DFT results

Formula & Space group & System & Method & Remark & Result & experimental value \\
\hline
intermetallic Mo$_2$Ga$_4$Al$_3$ & C2/m & - & r2SCAN meta-GGA & - & average partial charge on molybdenum by Bader partitioning -0.86 e; average partial charge on gallium by Bader partitioning -0.40 e; average partial charge on aluminum by Bader partitioning 1.11 e & - \\
U$_2$OsC$_2$ (uranium osmium carbide) & I4/mmm & - & r2SCAN meta-GGA & - & mean energy of the filled carbon 2p states measured from the Fermi level -2.91 eV & - \\
Li$_2$CaHfF$_8$ (lithium calcium hafnium fluoride) & I$\bar{4}$ & - & r2SCAN with spin–orbit coupling & - & spin splitting of the valence band 1 meV; conduction band spin-splitting energy 18 meV & - \\
aluminium diboride (AlB$_2$) & P6/mmm & [11$\bar{2}$0] axis strained uniaxially by +1.2% & HSE06 hybrid DFT & - & lowest optical phonon frequency at Γ (imaginary shown as negative) 285.3 cm-1 & - \\
Hg$_3$Cd$_5$S$_5$Se$_3$ & P3m1 & - & GGA-PBEsol & - & single-crystal elastic constant C44 13.66 GPa; Poisson's ratio (Voigt–Reuss–Hill average) 0.373; polycrystalline longitudinal sound velocity 3.550 km/s; S-wave velocity of the polycrystalline material 1.599 km/s; Debye temperature (elastic) 180.8 K & - \\
nickel (Ni) & P6$_3$/mmc & - & r2SCAN meta-GGA & - & real part ε$_1$ of the complex permittivity for 633 nm light -16; optical dielectric constant (imaginary part, 633 nm) 25 & - \\
Zr2Ti5Ni2Al & P4/mbm & - & r2SCAN meta-GGA & - & absorptive part of the interband relative permittivity at 3 eV 15; absorptive part of the interband relative permittivity at 5 eV 7.0 & - \\
rhombohedral barium metatitanate & R3m & [11$\bar{2}$0] axis strained uniaxially by +0.5% & vdW-DF3-opt2 & - & volume per atom 13.0 Å3/atom & unstrained BaTiO3 (R3m): volume = 12.83 Å³/atom (diffraction) \\
La$_2$Bi$_2$Ti$_3$O$_{12}$ (lanthanum bismuth titanium oxide) & I4/mmm & hole-type charge carriers & HSE06 with spin–orbit coupling & - & S at carrier concentration 1e+18 cm⁻³ and T = 300 K 651 μV K⁻¹; S at carrier concentration 1e+19 cm⁻³ and T = 300 K 453 μV K⁻¹; S at carrier concentration 1e+20 cm⁻³ and T = 300 K 263 μV K⁻¹; S at carrier concentration 1e+21 cm⁻³ and T = 300 K 126 μV K⁻¹ & - \\
Zn$_2$VN$_3$ (zinc vanadium nitride) & Cmc2$_1$ & C at the N position, Wyckoff position 4a at (0, 0.35, 0.85), chemical potentials set by the host's decomposition phases & r2SCAN with HSE06 band edges & - & formation energy at the VBM for charge state +2 1.87 eV; formation energy at the VBM for charge state 0 3.13 eV; formation energy at the VBM for charge state -1 4.07 eV & - \\
4H-SiC & P63mc & As on Si's site next to a vacancy of C & HSE06 hybrid DFT & shallow levels aren't counted & most positive stable net charge 3 e; lowest stable charge state -1 e & - \\
La$_2$Si$_2$As$_2$P$_3$H & P2$_1$ & - & GGA-PBEsol & - & volume per atom 20.4 Å3/atom & - \\
Ag3I2Cl & P3m1 & - & r2SCAN+rVV10 & - & basal-plane hole effective mass 0.75 m0; hole effective mass along [001] 12 m0 & - \\
cristobalite-type PNO & I2$_1$2$_1$2$_1$ & - & GGA-PBEsol & doubtful & m$_e$* 0.88 m0 & - \\
Na$_3$Sc(BO$_3$)$_2$ & P2$_1$/c & - & r2SCAN meta-GGA & - & bulk modulus B 81 GPa & - \\
NaSr$_2$GaP$_3$ (sodium strontium gallium phosphide) & C2/m & - & r2SCAN shifted to the HSE06 gap & - & long-wavelength refractive index 2.78; ε$_∞$ 7.75; index of refraction at 589 nm 3.23; zero-frequency electronic birefringence Δn(0) 0.210; refractive-index anisotropy at 589 nm 0.339; direct-transition absorption onset at α = 1 × 10⁴ cm⁻¹ 1.97 eV & - \\